First-principles data

Q: What does HSE06, on the structure from HSEsol give for tetragonal Cu2Se4W (I-42m)?
A: The electronic permittivity in HSE06 is 6.24.

Task: estimate the DFT (PBEsol) result for CuIr (P4/mmm).
Answer: lowest optical phonon at the zone centre (negative if imaginary) 168.8 cm⁻¹, resistivity from phonons at 300 K (in the basal plane) 13.01 μΩ cm, resistivity from phonons at 300 K (along c) 17.60 μΩ cm, electron-phonon coupling constant λ 0.601 and electrons' mean free path at 300 K 3.675 nm

Q: What does the Bethe-Salpeter equation (on r²SCAN's bands) give for rhombohedral Br3Cl3SbY (R3)?
A: The binding energy of the lowest singlet exciton by the Bethe-Salpeter equation is 0.944 eV, the height of the first bright exciton above the lowest singlet is 0.000 meV, the total oscillator strength of the first bright exciton is 0.44 per nm³, the best-polarised oscillator strength of the first bright exciton is 1.3 per nm³ and the height of the lowest singlet exciton above the lowest triplet is 969.0 meV.

Task: estimate the PET-OMat-S (machine-learned potential) result for ZrTiVSi3 (Amm2).
Answer: lowest optical phonon at the zone centre (negative if imaginary) 164.4 cm⁻¹

Q: What does a learned potential, on a structure that the potential relaxed and DFT didn't give for monoclinic O50Pb29 (C2/m)?
A: The volume by a learned potential, on a structure that it relaxed and DFT didn't is 16.34 Å³ per atom, the formation energy by a learned potential, on a structure that it relaxed and DFT didn't is -0.940 eV per atom and the energy above rivals by a learned potential, on a structure that it relaxed and DFT didn't is 49 meV per atom.

Q: What does a learned potential, at 300 K with vibrations, on a structure that the potential relaxed and DFT didn't give for cubic Os4P12Y (Im-3)?
A: The volume at 300 K with vibrations by a learned potential is 15.43 Å³ per atom.

Q: What does SevenNet-0 (machine-learned potential) give for Rb2SiF6 (Fm-3m)?
A: The volume is 17.7 Å³ per atom.

Task: estimate the r2SCAN meta-GGA result for η2-AlCu.
Answer: volume 14.2 Å³ per atom
In experiments on it, the volume is 14.03 Å³/atom (diffraction).

Task: estimate the DFT (PBEsol) result for tetragonal AlAs2In2Sb (I-4m2).
Answer: bulk modulus 55 GPa

Task: estimate the PBE+rVV10L result for neutral Si on the Ge site (site 1 of 2) in orthorhombic Ge3Si7 (Imm2) (30-site supercell).
Answer: calculated widest gap near the Fermi level 0.572 eV and calculated gap between filled and empty levels 0.572 eV
In experiments on Si0.7Ge0.3 (alloy, amorphous), the optical gap is 1.55 eV (film, hydrogenated (a-Si1-xGex:H), glow discharge).

Task: estimate the DFT (PBE) result for triclinic B2Cr3O8 (P-1).
Answer: density 4.30 g/cm³, energy above competing phases 41 meV/atom and cohesive energy 5.90 eV/atom

Q: What does r2SCAN meta-GGA give for cubic CoH8Pu (Fm-3m)?
A: The net moment is 0.00 μB per atom.

Task: estimate the r²SCAN+rVV10 result for GaGe2NaO6 clinopyroxene.
Answer: volume 11.2 Å³ per atom
Experiment gives it a volume of 11.46 Å³/atom (293 K, diffraction).

Task: estimate the HSE06 hybrid DFT result for orthorhombic Mg2Mo2O8W (Cmc21).
Answer: calculated band gap 2.78 eV

Task: estimate the r2SCAN meta-GGA result for tetragonal Pd5Ti3 (P4/mmm).
Answer: density 9.13 g/cm³, energy above competing phases -3 meV/atom, cohesive energy 4.95 eV/atom and states at Fermi level 0.57 per eV per atom

Task: estimate the DFT (PBEsol) result for a (001) slab of open-framework Si (Si24) (19.0 Å slab, dangling bonds saturated with H).
Answer: calculated smallest direct gap 0.491 eV
In experiments on bulk Si (Cmcm), the smallest direct gap is 1.51 eV (single crystal, optical absorption).

Q: What does r²SCAN+rVV10 give for trigonal NaS4Ta2 (P-3m1)?
A: The density is 6.66 g/cm³, the cohesive energy is 5.62 eV/atom and the states at Fermi level is 0.34 per eV per atom.

Q: What does WC give for orthorhombic Ag3Au2In3 (Pmm2) (pressurized to 4 GPa)?
A: The calculated band gap is 0.00 eV.

Q: What does DFT (PBEsol) give for orthorhombic Mo3Ta (Cmmm)?
A: The density is 12.29 g/cm³, the mean distance to the nearest neighbour is 2.703 Å, the lattice constant a is 3.159 Å, the lattice constant b is 4.506 Å, the lattice constant c is 8.902 Å and the mean distance from the Mo site to its 8 nearest neighbours is 2.733 Å.

Task: estimate the DFT (PBEsol) result for cubic BrK3O (Pm-3m).
Answer: lowest optical phonon at the zone centre (negative if imaginary) 50.36 cm⁻¹

Task: estimate the HSE06 hybrid DFT result for rhombohedral F6RbTa (R-3).
Answer: calculated band gap 8.64 eV

Q: What does r²SCAN+rVV10 give for Rb2KAs (Fm-3m)?
A: The density is 3.31 g/cm³, the energy above competing phases is 69 meV/atom and the cohesive energy is 1.79 eV/atom.

Task: estimate the r2SCAN meta-GGA result for epsilon-FeHO2.
Answer: bulk modulus 137 GPa
As measured, it has a bulk modulus of 135 GPa (synchrotron X-ray diffraction).

Task: estimate the the Bethe-Salpeter equation (on r²SCAN's bands) result for tetragonal BH4Rb (P42/nmc) (gap: G0W0).
Answer: binding energy of the lowest singlet exciton by the Bethe-Salpeter equation 1.488 eV, height of the first bright exciton above the lowest singlet 46 meV, separation of the lowest singlet from the first that isn't dark 46 meV, total oscillator strength of the first bright exciton 2.38 per nm³, best-polarised oscillator strength of the first bright exciton 3.6 per nm³ and height of the lowest singlet exciton above the lowest triplet 477.8 meV

Q: What does r²SCAN+rVV10 give for orthorhombic Cs2Po4Pt3 (Fmmm)?
A: The net moment is 0.00 μB per atom.

Q: What does HSE06 hybrid DFT give for tetragonal AlAs2AuRb2 (P42/m)?
A: The calculated least direct gap is 2.20 eV.

Task: estimate the AM05 result for hexagonal KSbZn (P-6m2).
Answer: mean electron mass 0.05 electron masses

Task: estimate the r2SCAN meta-GGA result for tetragonal CuZr (P4/nmm).
Answer: density of states within about 0.2 eV of the Fermi level 0.569 states/eV per atom and mean Fermi velocity 5.031 10⁵ m/s

Q: What does DFT (PBE) give for tetragonal BaOs2P2 (I4/mmm)?
A: The net moment is 0.00 μB per atom.

Task: estimate the VASP (PBEsol with hybrid band edges) result for MoTe2, doped with 10^18.5 cm⁻³ Sb, grown at 650 °C with anion share 0.
Answer: log10 of the holes per cm³ 17.32, acceptor level 0.216 eV and supersaturation -0.167 eV

Q: What does optB86b-vdW give for SiHF3 (R3m)?
A: The net moment is 0.00 μB per atom.

Q: What does r²SCAN+rVV10 give for rhombohedral BiSbTe3 (R3m)?
A: The lowest optical vibration is 42 cm⁻¹ and the highest vibration at Γ, with the longitudinal shift is 166 cm⁻¹.